DFT results

rock salt titanium mononitride by PET-OMAD-S (machine-learned potential) => compression modulus 283 GPa [measured: bulk modulus = 318 GPa (rock-salt)]
YbCrN2 in R-3m by PET-OMat => thermal pressure coefficient at 300 K from a machine-learning potential 3.97 MPa/K
UGeTe in I4/mmm by r²SCAN => maximum magnetic moment on an individual atom 2.21 μ_B, μ_0M_s 0.00 T, absolute value of the spin polarization at EF 0.0 %, energy of the lowest non-ferromagnetic order relative to the ferromagnetic state -6 meV per magnetic atom [measured: ordered moment = 1.5 μB (for U, 4 K, neutron powder diffraction)]
K2P4O11 in Pba2 by r²SCAN => ρ_calc 2.39 g/cm³, cohesive energy per atom 5.02 eV atom⁻¹